DFT results

We ran HSE06+BSE on SnO2 (Ama2) and found that its binding energy of the lowest direct exciton is 1.080 eV, its energy of the lowest bright exciton is 2.938 eV and its refractive index at 589 nm with excitons is 1.926. Measurements on SnO2 (rutile, P42/mnm) find an exciton binding energy of 0.033 eV (single crystal, 1.3 K, Rydberg of series n = 2 to 5, exciton absorption series) and a refractive index of 2 (approximate).

We ran r2SCAN on MnS5Sr2Zr (Cmc2_1, No. 36) (at 600 K) and found that its cubic forces at classical thermal displacements percent of harmonic is 27, its four phonon percent of heat carrying phonons scattering is 20 and its tunnelling percent of conductivity is 35.

When La5AgTi2O7S5 (Pnma) is calculated with r2SCAN shifted to the HSE06 gap, the refractive index at long wavelengths is 2.40, the electronic permittivity is 5.76, the refractive index at 589 nm is 2.54, the birefringence at long wavelengths is 0.028, the birefringence at 589 nm is 0.063 and the onset of direct absorption at 1 per μm is 2.86 eV.

We ran r2SCAN+U shifted to the HSE06 gap on Ba2CuZnCr2F14 (C2/c) and found that its refractive index at long wavelengths is 1.54, its electronic permittivity is 2.39, its refractive index at 589 nm is 1.55, its birefringence at long wavelengths is 0.017, its birefringence at 589 nm is 0.018 and its Abbe number is 74.

We ran r2SCAN with the coupling to phonons on NbPd7 (C2/m, No. 12) (spin-orbit: if heavy) and found that its Sommerfeld coefficient γ in r2SCAN, with any correction for spin-orbit coupling is 14.57 mJ/(mol K²).

When BaH6MnRu (Cc, No. 9) is calculated with r2SCAN, the shear modulus is 25 GPa and the Young's modulus is 66 GPa.

When BaO3Sn2 (C2, No. 5) is calculated with r2SCAN, the electron Frohlich coupling is 2.78, the electron polaron binding is 91 meV, the electron polaron mass is 1.6 m_e, the hole Frohlich coupling is 4.90, the hole polaron binding is 171 meV and the mean longitudinal polar phonon is 32 meV.

When Ir2P (Fm-3m) is calculated with r2SCAN, the elastic constant (C11) is 638 GPa, the elastic constant (C12) is 136 GPa and the elastic constant (C44) is 51.4 GPa.

We ran r2SCAN+rVV10 and r2SCAN on NbIrSe4 (Cm) and found that its mean electronic permittivity is 15.48.

We ran PET-MAD-S 1.6 (machine-learned potential) on Ti2CuAl5 (Cmmm) and found that its formation energy is -0.43 eV/atom.

We ran r2SCAN+rVV10 with HSE06 band edges on a film of I4_1/amd SrCu2O2 (101) on I-42d CuBSe2 (101) and found that its valence offset (film less substrate) is -0.30 eV and its conduction offset (film less substrate) is 0.45 eV.

When B2MgO6Zr (R-3, No. 148) is calculated with a hybrid's calculation of manganese's light (HSE06 ΔSCF on r2SCAN+U's structure, scaled to measurement), the energy of Mn²⁺'s emission is 1.955 eV.

We ran r2SCAN+rVV10 on Bi9In6K11 (P-1, No. 2) and found that its nearest neighbours (In–In) is 2.88 Å, its nearest neighbours (In–Bi) is 2.91 Å, its nearest neighbours (K–Bi) is 3.46 Å, its nearest neighbours (K–In) is 3.55 Å and its nearest neighbours (K–K) is 3.57 Å.

When Y2ScInSb4 (I-4m2) is calculated with GAM, the density of states within about 0.2 eV of the Fermi level is 0.411 states/eV per atom.

When CdMg3S4 (Pmm2, No. 25) is calculated with HSE03, the calculated smallest direct gap is 3.439 eV and the median energy of the optical transitions is 7.627 eV.

We ran r2SCAN with HSE06 band edges on a tungsten dopant on an antimony site (W_{Sb}) in double perovskite O6SbSmSr2 (remark: further charges may be stable) and found that its emission width at 300 K (hole capture at charge 0) is 0.70 eV.